Crystal  Symmetry  Case  Method  Result  experiment
rutile MgF2  P42/mnm  -  rVV10  elastic stiffness coefficient c<sub>33</sub> 197 GPa; elastic stiffness coefficient c<sub>44</sub> 52.1 GPa; elastic stiffness coefficient c<sub>66</sub> 94.0 GPa  C33 204.7 GPa (sellaite, single crystal), C44 56.7 GPa (sellaite, single crystal), C66 96 GPa (single crystal)
Ru<sub>3</sub>CuAl<sub>2</sub>  P3m1, No. 156  -  r2SCAN  elastic stiffness coefficient c<sub>33</sub> 408.5 GPa; elastic stiffness coefficient c<sub>44</sub> 64.29 GPa; polycrystalline Poisson's ratio ν (Hill average) 0.318; polycrystalline P-wave velocity 6.149 km/s; polycrystalline shear wave velocity 3.177 km/s; Debye temperature Θ<sub>D</sub> from the average sound velocity 444.5 K  -
Hf<sub>3</sub>TaSn<sub>2</sub>  P-3m1, No. 164  lattice parameters set to Ti<sub>3</sub>TaSn<sub>2</sub> values  PBEsol  elastic stiffness coefficient c<sub>33</sub> 398.5 GPa; elastic stiffness coefficient c<sub>44</sub> 60.43 GPa; polycrystalline Poisson's ratio ν (Hill average) 0.358; polycrystalline P-wave velocity 4.658 km/s; polycrystalline shear wave velocity 2.188 km/s; Debye temperature Θ<sub>D</sub> from the average sound velocity 281.5 K  -
Li6AsP  P-6m2  -  WC  elastic stiffness coefficient c<sub>33</sub> 92.47 GPa; elastic stiffness coefficient c<sub>44</sub> 22.53 GPa; polycrystalline Poisson's ratio ν (Hill average) 0.164; polycrystalline P-wave velocity 6.246 km/s; polycrystalline shear wave velocity 3.959 km/s; Debye temperature Θ<sub>D</sub> from the average sound velocity 518.7 K  -
KGeO<sub>6</sub>I  P312, No. 149  -  PBEsol  elastic stiffness coefficient c<sub>33</sub> 51.30 GPa; elastic stiffness coefficient c<sub>44</sub> 15.45 GPa; polycrystalline Poisson's ratio ν (Hill average) 0.279; polycrystalline P-wave velocity 4.883 km/s; polycrystalline shear wave velocity 2.703 km/s; Debye temperature Θ<sub>D</sub> from the average sound velocity 365.2 K  -
Sr<sub>2</sub>Co<sub>2</sub>O<sub>5</sub>  Ima2, No. 46  -  B3LYP  elastic stiffness coefficient c<sub>33</sub> 175 GPa; elastic stiffness coefficient c<sub>44</sub> 47.1 GPa; elastic stiffness coefficient c<sub>66</sub> 55.6 GPa  -
LuNiC<sub>2</sub>  P4/nmm, No. 129  lattice parameters set to ScNiC<sub>2</sub> values  PBEsol  elastic stiffness coefficient c<sub>33</sub> 510.8 GPa; elastic stiffness coefficient c<sub>44</sub> 99.03 GPa; polycrystalline Poisson's ratio ν (Hill average) 0.284; polycrystalline P-wave velocity 6.335 km/s; polycrystalline shear wave velocity 3.481 km/s; Debye temperature Θ<sub>D</sub> from the average sound velocity 536.9 K  unstrained LuNiC2 (monoclinic CDW superstructure, Cm): Debye temperature 500 K (single crystal, calorimetric, low temperature specific heat)
Zr<sub>2</sub>Au<sub>2</sub>In  P4<sub>2</sub>/mnm, No. 136  -  r2SCAN  elastic stiffness coefficient c<sub>33</sub> 221.5 GPa; elastic stiffness coefficient c<sub>44</sub> 67.58 GPa; polycrystalline Poisson's ratio ν (Hill average) 0.308; polycrystalline P-wave velocity 4.375 km/s; polycrystalline shear wave velocity 2.305 km/s; Debye temperature Θ<sub>D</sub> from the average sound velocity 281.1 K  -
hcp Tb  P63/mmc  -  revTPSS  elastic stiffness coefficient c<sub>33</sub> 87.5 GPa; elastic stiffness coefficient c<sub>44</sub> 23.1 GPa; elastic stiffness coefficient c<sub>66</sub> 25.9 GPa  C33 74.39 GPa (α, close-packed hexagonal, single crystal, 300 K), C44 21.8 GPa (single crystal)
Ti4InSnC2  P-6m2  -  r2SCAN  elastic stiffness coefficient c<sub>33</sub> 272.9 GPa; elastic stiffness coefficient c<sub>44</sub> 98.83 GPa; polycrystalline Poisson's ratio ν (Hill average) 0.204; polycrystalline P-wave velocity 6.714 km/s; polycrystalline shear wave velocity 4.096 km/s; Debye temperature Θ<sub>D</sub> from the average sound velocity 546.8 K  -
CSi<sub>7</sub>  P-4m2, No. 115  -  GFN1-xTB (tight binding)  elastic stiffness coefficient c<sub>33</sub> 154.4 GPa; elastic stiffness coefficient c<sub>44</sub> 67.28 GPa; polycrystalline Poisson's ratio ν (Hill average) 0.283; theoretical Vickers hardness (H<sub>v</sub>, empirical model) 8.181 GPa; polycrystalline P-wave velocity 8.827 km/s; polycrystalline shear wave velocity 4.852 km/s  -
Ga<sub>2</sub>Se<sub>5</sub>  I4/m, No. 87  -  LDA  elastic stiffness coefficient c<sub>33</sub> 99.19 GPa; elastic stiffness coefficient c<sub>44</sub> 20.70 GPa; polycrystalline Poisson's ratio ν (Hill average) 0.170; polycrystalline P-wave velocity 3.427 km/s; polycrystalline shear wave velocity 2.161 km/s; Debye temperature Θ<sub>D</sub> from the average sound velocity 247.8 K  -
HfNiSi  P4/nmm, No. 129  -  HISS  elastic stiffness coefficient c<sub>33</sub> 346.7 GPa; elastic stiffness coefficient c<sub>44</sub> 117.6 GPa; polycrystalline Poisson's ratio ν (Hill average) 0.262; polycrystalline P-wave velocity 5.576 km/s; polycrystalline shear wave velocity 3.168 km/s; Debye temperature Θ<sub>D</sub> from the average sound velocity 429.0 K  -
O'3-NaNiO<sub>2</sub>  C2/m, No. 12  -  BEEF-vdW  elastic stiffness coefficient c<sub>33</sub> 185 GPa; elastic stiffness coefficient c<sub>44</sub> 62.0 GPa; elastic stiffness coefficient c<sub>66</sub> 74.5 GPa  -
LiInSn<sub>2</sub>O<sub>6</sub>  R3, No. 146  -  PBEsol  elastic stiffness coefficient c<sub>33</sub> 219.9 GPa; elastic stiffness coefficient c<sub>44</sub> 76.49 GPa; polycrystalline Poisson's ratio ν (Hill average) 0.278; polycrystalline P-wave velocity 6.142 km/s; polycrystalline shear wave velocity 3.404 km/s; Debye temperature Θ<sub>D</sub> from the average sound velocity 497.0 K  -
alpha-B<sub>6</sub>O  -  -  PBE0  elastic stiffness coefficient c<sub>33</sub> 489 GPa; elastic stiffness coefficient c<sub>44</sub> 190 GPa; elastic stiffness coefficient c<sub>66</sub> 248 GPa  -